{"compound": "zinc-blende BeTe", "method": "DFT-PBEsol", "⟨ε∞⟩": 7.612, "polarization-averaged long-wavelength refractive index": 2.759, "extraordinary minus ordinary refractive index": 0.000, "lab value": "electronic permittivity = 6.9, refractive index = 2.65 (at 589 nm)"}
{"compound": "scheelite-type ZnCaF4", "method": "r²SCAN with independent particles and HSE06's gap", "ε∞ (IPA)": 2.17, "Abbe number": 96.6, "spread in the absorption edge across light polarizations [eV]": 0.24, "photovoltaic efficiency limit for an absorber thickness of 500 nm [%]": 0.0, "optical absorption coefficient α at 589 nm [per μm]": 0.00}
{"compound": "cubic Zr3MgN4", "space_group": "Pm-3m, No. 221", "method": "DFT-PBEsol", "electrical resistivity at 300 K [micro-ohm cm]": 13.5}
{"compound": "hexagonal PtB", "space_group": "P6_3/mmc, No. 194", "method": "r²SCAN, for the best-conducting or the mean polarisation", "ħω_p of the lowest plasmon (most conductive polarisation or polarisation average) [eV]": 22.87}
{"compound": "monoclinic LiSbO2", "space_group": "C2/c, No. 15", "method": "DFT-HSE06", "computed band gap [eV]": 1.83}
{"compound": "cubic AgLi2Sb", "space_group": "Fm-3m, No. 225", "method": "r²SCAN+rVV10", "mass per unit volume [g/cm³]": 5.86, "signed distance to the hull of all other phases (positive above) [meV/atom]": 64, "cohesive energy [eV per atom]": 2.73, "DOS at the Fermi level [per eV per atom]": 0.31}
{"compound": "trigonal FeO2H2", "space_group": "P-3m1, No. 164", "method": "r²SCAN+U+rVV10", "maximum local magnetic moment [Bohr magnetons]": 3.52, "volume magnetization μ0M [T]": 0.00, "E(lowest non-FM order) − E(FM) [meV per magnetic atom]": -1, "lab value": "ordered moment = 3.5 μB (for Fe, 10 K, neutron powder diffraction)"}
{"compound": "tetragonal U2CrN2", "space_group": "I4/mmm, No. 139", "method": "DFT-r2SCAN", "magnetic moment per atom [Bohr magnetons per atom]": 0.30}
{"compound": "hexagonal ICl2F", "space_group": "P6_122, No. 178", "method": "rev-vdW-DF2", "E_f [eV per atom]": -0.67}
{"compound": "CaO", "system": "-1.5% uniaxial strain parallel to [001]", "method": "DFT-PBEsol", "lowest zone-centre optic mode frequency (negative when imaginary) [cm-1]": 263.0}
{"compound": "orthorhombic VCrCsF5", "space_group": "Imma, No. 74", "method": "r²SCAN+U", "E_f [eV per atom]": -2.93}
{"compound": "UTc2Si", "space_group": "Fm-3m", "method": "DFT-r2SCAN", "atomic volume [Å3/atom]": 16.2}
{"compound": "triclinic Na2Mn2As3O11", "space_group": "P1, No. 1", "method": "r²SCAN+U", "atomic volume [Å3/atom]": 13.7}
{"compound": "monoclinic HgSrSeS", "space_group": "Cm, No. 8", "method": "r²SCANh", "E_f [eV per atom]": -1.31}
{"compound": "tetragonal Li2NaP2", "space_group": "I4/mmm, No. 139", "method": "PBEsol with the coupling to phonons", "γ [mJ/(mol K²)]": 4.11}
{"compound": "hexagonal LaTe", "space_group": "P6_3/mmc, No. 194", "method": "DFT-PBEsol", "remark": "without LO-TO splitting", "highest phonon wavenumber at q = 0 (without LO–TO splitting) [cm-1]": 152}